DFT results

[r²SCAN+D3(BJ)-ATM] C16H4Cl4N4 (space group P-1) (remark: doubtful): harmonic mean of the directional hole effective masses = 1.391 mₑ
[PBEsol] Co2B (space group I4/mcm), under 5 GPa: net magnetization = 0.6 μ_B/atom; vs measured: Co2B (I4/mcm) at ambient pressure: saturation moment per atom = 0.5222 μB (single crystal, easy-axis spontaneous magnetization from Arrott-Belov plots)
[r²SCAN] NiCo3As4 (space group Pm): Co 3d orbital occupancy per atom = 7.9, occupied Co 3d band center relative to the Fermi level = -2.25 eV, Ni 3d orbital occupancy per atom = 8.8, occupied Ni 3d band center relative to the Fermi level = -2.68 eV, As 4s orbital occupancy per atom = 1.7, occupied As 4s band center relative to the Fermi level = -12.09 eV
[r²SCAN] spinel V2CuS4, (311) facet, outermost layer V, subsurface 3 S: work function φ = 5.2 eV
[r²SCAN+rVV10] C20H16N4O16Yb2 (space group P-1): net magnetization = 0.0 μ_B/atom
[r²SCAN] Pd6Nd3Sb5 (space group Pmmn): PDOS(E_F) of neodymium 5d orbitals per eV per atom of Nd = 0.58, PDOS(E_F) of palladium 4d orbitals per eV per atom of Pd = 0.26, PDOS(E_F) of antimony 5s orbitals per eV per atom of Sb = 0.028, PDOS(E_F) of antimony 5p orbitals per eV per atom of Sb = 0.40
[r²SCAN+rVV10 with HSE06 band edges] ScS (100)/ZnSe (100) (remark: this method failed a lab check: a barrier's change between two metals on one substrate): E_c − E_F at the interface = 0.216 eV, E_F − E_v at the interface = 2.13 eV
[TM] Al2MoTi3 (space group P4/mmm), under 2 GPa: volume = 16 Å3/atom
[PBEsol] ZrHf3C2S2 (space group P-6m2), P-6m2-type order, 20% pairs of dissimilar atoms: volume = 15 Å3/atom
[PBEsol+SOC] Heusler MnCo2Si (space group Fm-3m), +1% biaxial strain in the (001) plane, other dimensions held: N(E) within ~0.2 eV of E_F = 0.304 states/eV per atom, largest atomic spin magnetic moment = 2.967 μB, highest atom-resolved orbital moment m_L in absolute value = 0.027 μB; vs measured: unstrained MnCo2Si (L21, Fm-3m): ordered moment = 3.6 μB (for Mn)
[HSE06] GeSe2O6 (space group P2_1/c), (010) facet, outermost layer O, subsurface O, Se, O and Ge, from the bulk band edges: surface ionization potential (IP) = 10.4 eV
[r²SCAN+U] Nb2Fe2BaO9 (space group Fmm2) (remark: has imaginary modes): most negative vibrational frequency of the lattice = -71 1/cm, largest phonon frequency in the Brillouin zone = 968 1/cm
[r²SCAN+rVV10] NiSi2 (110) grown on CaZrO3 (010): minimum interfacial distance = 1.69 angstrom, interface dipole = 1.34 eV
[HSE06] Sr2CuInO3S (space group P4/nmm), +1.6% biaxial strain in the (001) plane, other dimensions held: theoretical E_g^dir = 1.773 eV, strain energy E_s = 6.081 meV atom⁻¹, average in-plane stress (σ_xx + σ_yy)/2 (tensile > 0) = 3.591 GPa; vs measured: unstrained Sr2CuInO3S (P4/nmm): band gap = 2.29 eV (powder, diffuse reflectance)
[r²SCAN with spin–orbit coupling] CrAg2O4 (space group Fd-3m), holes (remark: The undoped crystal's own electrons and holes change the coefficient by 10 μV/K or more up to 10¹⁸ per cm³ at 900 K, and the second set's often at heavier doping and lower temperature too. Those values hang on the gap, and on giving electrons and holes the same relaxation time. r2SCAN usually makes a gap too narrow. HSE06 gives these bands a gap of 2.42 eV): Seebeck coefficient α for a doping density of 1e+18/cm³ at 900 K = 775 μV/K, Seebeck coefficient α for a doping density of 1e+19/cm³ at 900 K = 614 μV/K, Seebeck coefficient α for a doping density of 1e+20/cm³ at 900 K = 417 μV/K, Seebeck coefficient α for a doping density of 1e+21/cm³ at 900 K = 228 μV/K
[PET-OMAD-S+D3(BJ) (machine-learned potential)] MoW3S3Se5 (space group P3m1), (0001) plane strained biaxially by +1%: volume = 18 Å3/atom